Computed values

r2SCAN meta-GGA run on RhPd2AuIn4 (R-3m) finished: Rh 4d contribution to N(E_F) in states per eV per Rh atom = 0.89, Pd 4d contribution to N(E_F) in states per eV per Pd atom = 0.25, Au 5d contribution to N(E_F) in states per eV per Au atom = 0.064, In 5s contribution to N(E_F) in states per eV per In atom = 0.13, In 5p contribution to N(E_F) in states per eV per In atom = 0.31
r2SCAN+rVV10 with HSE06 band edges run on tetragonal CdHg₂MgTe₄ (I4̄2m, #121), Mg-site Co, in the growth that favours it most finished: formation energy with the Fermi level at midgap = 0.33 eV
HSE06 hybrid DFT run on AuGeP (C2), (100) surface, ending in P over Ge, from the bulk band edges finished: E_vac − E_VBM = 5.21 eV
r2SCAN meta-GGA run on rhombohedral strontium nitride (R3̄, #148) finished: plasma energy = 0.29 eV, root-mean-square Fermi velocity = 2.01 ×10⁵ m/s, ω_p,min = 0.28 eV, maximum plasma energy ħω_p = 0.30 eV
r2SCAN+rVV10 run on hexagonal tricesium monoxide (213̄0) (P6₃/mcm, #193) (remark: perhaps lowered by a distortion) finished: surface formation energy = 0.09 J/m²
r2SCAN+U shifted to the HSE06 gap run on BaGa2UBr8 (P2/m) finished: index of refraction at 589 nm for light polarized 40° from the c-axis = 1.93, index of refraction for b-polarized light (589 nm) = 1.96, refractive index for 589 nm light polarised at an angle of 42° to the a-axis = 2.04
r2SCAN+rVV10 run on rhombohedral AuBi₂Sr₄ (R3̄m, #166) finished: DOS at E_F = 0.49 per eV per atom
HSE06 hybrid DFT run on tetragonal MoPt₄ (I4/m, #87), +1% biaxial strain in the (001) plane finished: D(E) averaged from about 0.2 eV below to about 0.2 eV above E_F = 0.635 states/eV per atom, strain energy per atom = 3.260 meV atom⁻¹, average in-plane stress (tensile positive) = 3.505 GPa
r2SCAN meta-GGA run on tetragonal Au₂Gd (I4/mmm, #139) finished: modulus of rigidity = 33.5 GPa, E-modulus = 90.6 GPa, Poisson's ratio (μ) = 0.35, D_calc = 14.2 g/cc, B = 99.9 GPa, elastic anisotropy index Aᵁ = 1.0
r2SCAN meta-GGA run on orthorhombic CsNbO₆Os (Imma, #74) finished: first-neighbor distance r(Os–O) = 1.89 Å, first-neighbor distance r(Nb–O) = 1.96 Å, first-neighbor distance r(Cs–O) = 3.23 Å
DFT-LDA run on MnRhCoGe (F-43m), +1% uniaxial strain along [111] finished: D(E) averaged from about 0.2 eV below to about 0.2 eV above E_F = 0.380 states/eV per atom, average Fermi velocity = 4.624 10⁵ m/s, degree of spin polarisation around E_F = 35.24 %, maximum atom-resolved spin moment = 3.267 μ_B, MAE (positive for easy axis) = 0.011 meV atom⁻¹, magnetocrystalline anisotropy energy per unit volume (positive values favor an easy axis) = 0.148 MJ/m³
r2SCAN meta-GGA run on Mg2NiCu3 (R-3m), (10-11) surface, ending in half a plane of Mg over Cu finished: work function Φ = 3.90 eV
r2SCAN meta-GGA run on Sc5Sn2Ge2 (Cmce) finished: ρλ product along the least favorable axis = 57.8 ×10⁻¹⁶ Ω m²
r2SCAN meta-GGA run on monoclinic Nb₃O₉Pr (P2₁/c, #14) finished: conduction-band effective mass = 1.60 m_0
r2SCAN meta-GGA run on monoclinic Li₂S₃Sn (C2/c, #15) finished: ΔE_hull = 8 meV atom⁻¹, E_coh = 3.59 eV atom⁻¹, D_calc = 3.47 g/cc, formation energy E_f calculated with spin–orbit coupling (SOC) = -1.042 eV atom⁻¹; vs experiment: density 3.507 g/cm³ (monoclinic, X-ray density)
r2SCAN meta-GGA run on tetragonal Mn₂NNiPt (P4/mmm, #123) finished: ΔH_f = -0.55 eV atom⁻¹
HSE06 hybrid DFT run on tetragonal BiMnO₄ (I4₁/amd, #141), spins 90° spiral finished: maximum atom-resolved spin moment = 1.812 μ_B, energy relative to the ferromagnetically initialized state = 1.470 meV per Mn atom
DFT-LDA run on orthorhombic MgO₅Te₂ (Pbcn, #60) finished: V/N = 13.8 Å3/atom; vs experiment: volume 14.44 Å³/atom (295 K, diffraction)
r2SCAN + SOC run on monoclinic Fe₄Pt₂Rh₃ (C2/m, #12) finished: anisotropy constant K = 2.53 MJ/m³, magnetocrystalline anisotropy energy = 0.49 meV per magnetic atom, anisotropy field = 4.1 T, magnetic hardness parameter κ = 1.15, upper bound on (BH)_max = 475 kJ/m³, spin magnetization μ₀M = 1.55 T
DFT (PBEsol) run on UCdO4 (Cmmm) finished: lattice parameter along the a axis = 6.864 Å, b-axis lattice constant = 7.052 Å, cell length c = 3.500 Å; vs experiment: a = 6.849 Å (X-ray powder diffraction, on the paper's own axes)
r2SCAN+U run on perovskite EuNiO₃ (Pnma, #62) finished: V/N = 10.9 Å3/atom
HSE06 hybrid DFT run on orthorhombic CrCuMnO₄ (001) (Imma, #74), terminated by Cu over 2 O, from the bulk band edges finished: surface electron affinity χ = 4.28 eV
r2SCAN+rVV10 run on La4InTe3 (I4/mmm) finished: bulk modulus = 56 GPa
r2SCAN+rVV10 run on monoclinic Mn₂SSe₃ (Pm, #6) finished: first-neighbor distance r(Mn–S) = 2.35 Å, first-neighbor distance r(Mn–Se) = 2.47 Å